Calculated properties

With evGW@r²SCAN, we obtain for W2SnHfO10 in Cm (lattice parameters set to HfVW2O10 values) a calculated band gap of 2.32 eV.
Calculations on La2Ge2Si in C2/m with HSE06 hybrid DFT yield a calculated band gap of 0.00 eV.
With HSE06 hybrid DFT, we obtain for Zn2Ba2As2O in P6_3/mmc a calculated band gap of 1.21 eV.
Calculations on NiRhP in P4/nmm with HSE06 hybrid DFT yield a calculated band gap of 0.00 eV.
With r2SCAN meta-GGA, we obtain for AgPd3Ti8 in P4/mmm a calculated band gap of 0.00 eV.
Calculations on Cd4HgSSe4 in Imm2 with CAM-B3LYP yield a calculated band gap of 3.54 eV.
Calculations on GaInBa2O5 in Cmc2_1 with HSE06 hybrid DFT yield a calculated band gap of 3.74 eV.
Calculations on CdI2-type ZrSe2 with HSE06 hybrid DFT yield a calculated band gap of 0.96 eV. Experiment gives it a band gap of 1.12 eV (single crystal, optical absorption).
Calculations on ScRh2PtB in P4/mmm (on the lattice of ScRh2NiB) with r2SCAN meta-GGA yield a calculated band gap of 0.00 eV.
Calculations on ZrVZn in P4/nmm (at 2.5 GPa) with HSE06 hybrid DFT yield a calculated band gap of 0.00 eV.
Calculations on La2CdO4 in C2/m with HSE06 hybrid DFT yield a calculated band gap of 3.74 eV.
Calculations on LaH2At in Pmmn with HSE06 hybrid DFT yield a calculated band gap of 2.77 eV.
With DFT (PBEsol), we obtain for Pt3PdZr4Ge4 in P-43m a calculated band gap of 0.99 eV.
With DFT (PBEsol), we obtain for TiLaBN in P4/nmm (lattice parameters set to LaRuBN values) a calculated band gap of 0.00 eV.
With HSE06 hybrid DFT, we obtain for AuRh3Y2Ge4 in P-4m2 a calculated band gap of 0.00 eV.
With r2SCAN meta-GGA, we obtain for Sr23SiO24 in Cm a calculated band gap of 1.46 eV.